DFT results

Within DFT-PBEsol, ZnHgSe2 (space group Pmn21) is found to have a volume of 25.5 Å³/atom. Within DFT-PBEsol, Pb3Ca2O8 (space group C2/m) is found to have a volume of 15.2 Å³/atom. Within r2SCAN+rVV10, La2GeSe (space group C2/c) is found to have a volume of 29.6 Å³/atom. Within DFT-r2SCAN, LaV2O9I (space group Pbcm) is found to have a volume of 14.6 Å³/atom. Measurements on it find a volume of 14.53 Å³/atom (293 K, diffraction). NaLa2CsTe4 (space group P2/m) was studied in vdW-DF3-opt2, where its volume equals 39.2 Å³/atom. W3Mo3Nb4Ta2 (space group Cm) was studied in HSEsol, where its volume equals 16.2 Å³/atom. Zn2LuSrSi2 (space group P-3m1) was studied in DFT (LDA), where its volume equals 19.8 Å³/atom. Within r2SCAN+rVV10, Ca5CAs2 (space group P-1) is found to have a volume of 24.9 Å³/atom. Tl2Se5 (space group C2/m) was studied in HSEsol, where its volume equals 27.0 Å³/atom. Within DFT-r2SCAN, Cr2ScRbO8 (space group C2/m) is found to have a volume of 17.1 Å³/atom. Within r2SCAN+rVV10, Be7Zn2HgTe10 (space group P-4m2) is found to have a volume of 24.7 Å³/atom. Sn3Si5C6Ge2 (space group P3m1) was studied in rev-vdW-DF2, where its volume equals 15.1 Å³/atom. Within DFT-r2SCAN, Fe4Rh3Ir9 (space group P4/mmm) is found to have a volume of 13.7 Å³/atom. CuNaB3Se (space group I4/mmm) was studied in DFT-r2SCAN, where its volume equals 13.3 Å³/atom. MgSc2CSn (space group P4/mmm) was studied in HISS, where its volume equals 17.9 Å³/atom. Within DFT-r2SCAN, Nd2Ru2GeSi (space group P4mm) (at 4 GPa) (remark: doubtful: the cell isn't fully relaxed) is found to have a volume of 20.1 Å³/atom. NbAsTe (space group Immm) was studied in DFT-r2SCAN, where its volume equals 21.4 Å³/atom. AlInLi2SSe3 (space group P1) was studied in DFT-HSE06, where its volume equals 23.7 Å³/atom. Within DFT-HSE06, B-site ordered inverse spinel diiron nickel tetraoxide (space group P4122) is found to have a volume of 10.3 Å³/atom. WV3C4 (space group P4/mmm) was studied in DFT-HSE06, where its volume equals 9.1 Å³/atom. Within DFT-r2SCAN, Ga2Zr5Si2 (space group Cmce) is found to have a volume of 19.4 Å³/atom. Ti2Al2O7 (space group C2/c) was studied in TM, where its volume equals 11.8 Å³/atom. Within r2SCAN+rVV10, Np2MnCs2Se6 (space group C2/m) is found to have a volume of 33.4 Å³/atom. Within DFT-r2SCAN, ThS (space group Fm-3m) is found to have a volume of 23.4 Å³/atom. In experiments on it, the volume is 22.80 Å³/atom (diffraction). Within DFT-r2SCAN, Al3Ru2Fe (space group P4/mmm) is found to have a volume of 13.2 Å³/atom. Within DFT-PBEsol, CaSb (space group P63/mmc) is found to have a volume of 31.5 Å³/atom. TiMnO4 (space group I41md) was studied in SCAN, where its volume equals 9.7 Å³/atom. Within B3LYP, NbTa3As4 (space group C2) is found to have a volume of 17.9 Å³/atom. Within AM05, TlLiRbSb (space group R3m) is found to have a volume of 34.2 Å³/atom. Within r2SCAN+rVV10, InTl3Rb2Br6 (space group C2/m) is found to have a volume of 37.2 Å³/atom. Mo5S2Se6Te2 (space group P3m1) was studied in vdW-DF3-opt1, where its volume equals 20.5 Å³/atom. Within DFT-HSE06, Sn2V2ZrHf (space group Cmcm) is found to have a volume of 19.1 Å³/atom.